First-principles data

crystal	symmetry	method	V/N [Å3/atom]	experiment
BiMnO₄	I4₁/amd	r2SCAN+U	14.0	-
C₆H₉Br₂IN₂	P1̄	r2SCAN+rVV10	12.7	volume = 13.57 Å³/atom (293 K, diffraction)
Rb₃Ag₂CaF₉	P3̄m1	DFT (r2SCAN)	16.9	-
SnGe₈C₃	Pmm2	PET-MAD-S 1.6 (machine-learned potential)	18.1	-